Calculated properties

Crystal  Symmetry  Case  Method  Remark  Result  experiment
CdHg7Te8  Cm  -  DFT (r2SCAN)  -  lattice constant a 8.048 Å; lattice constant b 4.648 Å; lattice constant c 30.48 Å  -
LaMnCuC  P4/nmm, tetragonal  -  DFT (r2SCAN)  -  mean Bader basin volume (La) 21.5 Å³; mean Bader basin volume (Mn) 9.7 Å³; mean Bader basin volume (Cu) 18.0 Å³; mean Bader basin volume (C) 13.7 Å³  -
Ba₂OTe  Cmcm, orthorhombic  -  r²SCAN+rVV10  -  field gradient Vzz (O) 1.03 ×10²¹ V/m²; field gradient's asymmetry (O) 0.72; quadrupole coupling size (O) 0.636 MHz; highest NQR line (O) 0.176 MHz; field gradient Vzz (Te) -9.17 ×10²¹ V/m²; field gradient's asymmetry (Te) 0.85  -
RuZnP  Pnma, orthorhombic  99Ru Mössbauer spectrum  DFT (r2SCAN)  -  isomer shift against Ru metal (Ru) -0.38 mm/s; quadrupole coupling (Ru) 0.14 mm/s; field gradient Vzz (Ru) 1.87 ×10²¹ V/m²; field gradient's asymmetry (Ru) 0.36  -
Cs₃AcPu₂Te₆  C2/m, monoclinic  -  r²SCAN+rVV10  -  formation energy -1.6 eV/atom  -
ErAu/ZnO (0001) stack  -  -  r²SCAN with HSE06 band edges  this method failed its lab check; 4f levels left out  electron barrier 0.36 eV; hole barrier 2.14 eV  -
B1 muriate of potash  -  -  HSE06+D3  -  volume 30 Å³/atom  volume = 31.08 Å³/atom (298 K, diffraction)
In2RhS4  Imma  at 600 K  DFT (r2SCAN)  metallic, and in good metals electrons carry most of the heat; the lattice part leaves out scattering by electrons, so may be too high  lattice thermal conductivity (a) 1.8 W/(m K); lattice thermal conductivity (b) 2.0 W/(m K); lattice thermal conductivity (c) 1.7 W/(m K)  -
Sc2AlSi2  P4/mbm  -  AM05  -  calculated band gap 0.0 eV  -
Ru₄SiGe  P2₁/c, monoclinic  superlattice period 2 + 2  hybrid DFT (HSE06)  -  calculated band gap 0.0 eV  -
orthorhombic-I zirconium(IV) oxide  Pbca, orthorhombic  C(O), 8c position, (x, y, z) = (0.0, 0.02, 0.74)  r²SCAN with HSE06 band edges  -  transition level above valence band (+4/+3) 2.66 eV; transition level below conduction band (+4/+3) 2.72 eV; transition level above valence band (-1/-2) 3.06 eV; transition level below conduction band (-1/-2) 2.31 eV  -
Pt₃Ag₅  Cmmm, orthorhombic  -  PET-MAD-S 1.6 (machine-learned potential)  -  volume 16 Å³/atom  -
cubic diindium trioxide  -  Oᵢ  the study of a defect (r²SCAN, against HSE06's band edges)  -  defect's formation energy in mid-gap, under the growth that favours it 2.86 eV; interstitial's formation energy in mid-gap, from its element 1.76 eV  -
bilayer with CdBr₂ on top of BiBrTe  -  -  r²SCAN+rVV10 with HSE06 band edges  -  electron barrier from the lower sheet into the upper 0.971 eV  -
Mg₄Pt₅Ga  P4/mmm, tetragonal  -  DFT (r2SCAN)  -  interband ε2 (0.5 eV) 99; interband ε2 (0.75 eV) 37; interband ε2 (1 eV) 21; interband ε2 (1.25 eV) 19; interband ε2 (1.5 eV) 19; interband ε2 (2 eV) 15  -
Na₄Ag₃Al₁₀Si₄  I4/mmm, tetragonal  spin-orbit: if heavy  DFT (r2SCAN)  -  phonon-limited resistivity at 300 K along the best direction 17.55 μΩ cm; ratio of the highest to the lowest resistivity by direction 384.53; phonon-limited resistivity at 77 K by Ziman's formula in r2SCAN, with any correction for spin-orbit coupling 3.73 μΩ cm; Drude lifetime of the electrons at 300 K in r2SCAN, with any correction for spin-orbit coupling 14.8 fs; plasma energy in r2SCAN, with any correction for spin-orbit coupling 3.55 eV; resistivity at 300 K of a square wire 8 nm wide in r2SCAN, with any correction for spin-orbit coupling 33.2 μΩ cm  -
Ti₂Rh₃Zn  P4/mmm, tetragonal  -  DFT (r2SCAN)  -  mean Bader charge (Ti) 1.52 e; mean Bader charge (Rh) -1.12 e; mean Bader charge (Zn) 0.32 e  -
WNi4  I4/m  -2% uniaxial strain along [100]  DFT-PBEsol  -  density of states within about 0.2 eV of the Fermi level 0.938 states/eV per atom; energy relative to the unstrained cell 2.846 meV/atom; uniaxial stress, positive in tension -3.879 GPa  -
NbV₂C  Cmcm, orthorhombic  -  DFT (r2SCAN)  -  plasma energy 4.0 eV; root mean square Fermi speed 0.42 ×10⁶ m/s; coupling weighted logarithmic mean phonon energy 31 meV; coupling weighted root mean square phonon energy 36 meV; lambda times mean square phonon energy 320 meV²; phonon energy below which half of lambda lies 32 meV  -
Mg₁₄ZrZn  P6̄m2, hexagonal  -  DFT (r2SCAN)  -  plasma frequency 3.92 eV; rms Fermi velocity 5.42 ×10⁵ m/s; resistivity times mean free path 19.5 ×10⁻¹⁶ Ω m²; lowest plasma frequency 3.22 eV; highest plasma frequency 4.23 eV; resistivity times mean free path along best axis 17.1 ×10⁻¹⁶ Ω m²  -
Ir₃Ge₇ (100) on a cubic TaN (100) substrate  -  -  r²SCAN+rVV10  -  work of separation 2.21 J/m²; shortest distance across 2.36 Å; contact potential 1.86 eV  -
BaPr₂Se₃  P3̄m1, trigonal  (101̄1) face  r²SCAN+rVV10  -  work function 1.8 eV  -
CaCdSn₂Se₄  P2/m, monoclinic  Cr(Cd), in the growth environment that most promotes this defect  r²SCAN+rVV10 with HSE06 band edges  further charges may be stable  formation energy with Fermi level at valence band top (charge +2) 0.62 eV; formation energy with Fermi level at valence band top (charge +1) 0.12 eV  -
WO(PO₄)  P2₁2₁2₁, orthorhombic  -  r²SCAN+U  -  mean on site force constant (W) 633 N/m; mean on site force constant (P) 996 N/m; mean on site force constant (O) 351 N/m  -
Hf₆ZnSe₂  P6̄2m, hexagonal  -  DFT (r2SCAN)  -  states at the Fermi level 0.39 per eV per atom  -
zincblende gallium monophosphide  -  Hᵢ–Mg(Ga) center  hybrid DFT (HSE06)  -  transition level above valence band (0/-2) 1.78 eV; transition level below conduction band (0/-2) 0.45 eV  -
La2Fe3CoGe4  C222  (130) surface, no spin  DFT-PBEsol  -  surface energy 1.6 J/m2  -
Ce₂Ir₃Be  R3̄m, rhombohedral  193Ir Mössbauer spectrum  DFT (r2SCAN)  -  isomer shift against Ir metal (Ir) 1.10 mm/s  -
PuB2O6  C2  -  r²SCAN+rVV10 shifted to the HSE06 gap  -  onset of direct absorption at 1 per μm 3.41 eV; calculated onset above band gap 0.06 eV; onset of direct absorption at 10 per μm 4.40 eV; direct absorption at 589 nm 0.00 per μm; efficiency of an ideal solar cell 0.5 μm thick by direct absorption 1.4 %  -
chalcopyrite CuBS₂  -  +3% equibiaxial strain in (110)  MS-PBEl  -  volume 15 Å³/atom  -
C₄H₂Cl₂N₄O₃  P2₁/c, monoclinic  -  hybrid DFT (HSE06)  -  calculated least direct gap 4.33 eV; calculated band gap with spin-orbit coupling 4.33 eV  -
Lu₂Sn₂O₇ (110)/PbS (110) stack  -  -  r²SCAN+rVV10 with HSE06 band edges  -  valence offset (film less substrate) -2.60 eV  -